| crystal | space group | system | functional | remark | result | measured |
|---|---|---|---|---|---|---|
| Mn2Au5Si | Pbam | - | PBEsol+DMFT | - | maximum dynamically screened moment of a d shell in the paramagnetic state 3.868 μB; maximum instantaneous local moment of a d shell 3.944 μB | - |
| Na2UO4 | I4/mmm | - | r2SCAN meta-GGA | - | V/N 15.6 Å³/atom | Na2UO4 (Pccn): volume = 14.49 Å³/atom (diffraction) |
| Sr3Mg2Au4Ga2 | P-3m1 | - | WC | - | density of states within about 0.4 eV of the Fermi energy 0.504 states/eV per atom | - |
| Ca2Cu5Zn5 | Pmmm | - | r2SCAN meta-GGA | - | unscreened Drude plasma frequency ħω_p 6.72 eV; minimum unscreened plasma energy over polarizations 5.94 eV; lowest plasmon excitation energy 11.90 eV; −ε1/ε2 at 633 nm 2.4; opaque-surface solar absorptance α_sol 20 %; light transmittance τv of a 10 nm layer 47 % | - |
| BaZnS2 | Pnma | - | r2SCAN+rVV10 | - | magnitude of CQ(Zn) 6.10 MHz; Zn NQR frequency ν_NQR (highest line) 1.61 MHz | - |
| Na4PuO4(OH)3·2H2O | P-1 | 1s core orbital of sodium | HSE06 hybrid DFT | - | BE relative to the VBM 1067.10 eV | - |
| CuMg2(PO4)2(010) surface | P-1 | terminated by half a layer of Cu over O | r2SCAN meta-GGA | - | change in distance of the outermost Cu atoms from the slab midplane on relaxation -0.87 Å | - |
| Zn2PtAg | Pmmm | - | r2SCAN meta-GGA | - | V/N 14.9 Å³/atom | - |
| ordered V3Sn0.5Ge0.5 | Pm-3 | - | r2SCAN meta-GGA | - | electric field gradient Vzz at Ge -0.34 ×10²¹ V/m²; germanium electric field gradient (EFG) asymmetry parameter 0.35; magnitude of CQ(Ge) 1.59 MHz; Ge NQR frequency ν_NQR (highest line) 0.262 MHz | - |
| Hg3Nb2(SO4)F10 | Fdd2 | - | r2SCAN+rVV10 | - | E_above_hull 0.0 meV/atom; cohesive energy Ec 4.37 eV/atom; D_calc 5.73 g/cm3; formation energy with SOC -2.407 eV/atom | - |
| Sc3ZrZn2 | P4/mmm | - | r2SCAN meta-GGA | - | K0 77 GPa | - |
| CeVAsO | P4/nmm | - | r2SCAN meta-GGA | - | magnetic polarization J 0.006 T; degree of spin polarisation at the Fermi energy -11 % | - |
| Cu5Au5In2 | C2/m | - | r2SCAN meta-GGA | - | unscreened Drude plasma frequency ħω_p 7.14 eV; minimum unscreened plasma energy over polarizations 6.85 eV; −ε1/ε2 at 633 nm 1.4; opaque-surface solar absorptance α_sol 23 %; light transmittance τv of a 10 nm layer 37 %; spectral width of the hyperbolic regime 0.00 eV | - |
| Ca4PtGa3 | Pmm2 | - | PBEsol + spin-orbit coupling | - | electrical resistivity at 300 K 48.0 uOhm cm | - |
| Zn0.25Fe0.75Cr2O4 | Fd-3m | random alloy | r2SCAN+U | - | E_form -2.19 eV/atom | - |
| kesterite Cu2ZnGeTe4 | - | Zn_Ge center | r2SCAN+rVV10 with HSE06 band edges | further charges may be stable | number of unpaired electrons in the 0 charge state 0.00; number of unpaired electrons in the -1 charge state 1; number of unpaired electrons in the -2 charge state 0.00 | - |
| Ca3Pt2Ag | Cmmm | - | r2SCAN meta-GGA | - | Ca 3d projected DOS at the Fermi level (states/eV per Ca atom) 0.23; Pt 5d projected DOS at the Fermi level (states/eV per Pt atom) 0.088; Ag 4d projected DOS at the Fermi level (states/eV per Ag atom) 0.019 | - |
| Hf3VGa2N2 | P3m1 | - | r2SCAN meta-GGA | - | number of 4p electrons per gallium atom in filled states 2.2; occupied Ga 4p band center relative to the Fermi level -2.87 eV; number of 2p electrons per nitrogen atom in filled states 4.0; occupied N 2p band center relative to the Fermi level -5.84 eV | - |
| NdCrS3 | Pnma | at 600 K | r2SCAN meta-GGA | - | 50% thermal conductivity accumulation frequency at 100 nm grain size 74 cm^-1; 90% thermal conductivity accumulation frequency at 100 nm grain size 198 cm^-1 | - |
| SrGa2I4 | C2/m | - | r2SCAN+rVV10 | - | theoretical energy band gap 2.63 eV | - |
| melilite-type Ba2ZnGe2O7 | - | Ni_Zn center | r2SCAN with HSE06 band edges | - | Ec − ε(2+/+) 4.99 eV; ε(+/0) − Ev 2.03 eV; Ec − ε(+/0) 3.01 eV; ε(0/-) − Ev 4.94 eV; Ec − ε(0/-) 0.10 eV | - |
| Y2Ru | Pnma | no spin | r2SCAN meta-GGA | - | E_form -0.28 eV/atom | - |
| LaYCo2C2 | Cm | - | r2SCAN meta-GGA | - | D_calc 6.12 g/cm3; energy above the lowest-energy combination of other phases 317 meV/atom; cohesive energy Ec 5.44 eV/atom | - |
| Mn3Pd5 | Cmmm | - | r2SCAN meta-GGA | - | S11 at 0 K 12.1 1/TPa; S22 at 0 K 9.40 1/TPa; S33 at 0 K 9.25 1/TPa; S12 at 0 K -5.41 1/TPa; S13 at 0 K -5.10 1/TPa; S23 at 0 K -1.41 1/TPa | - |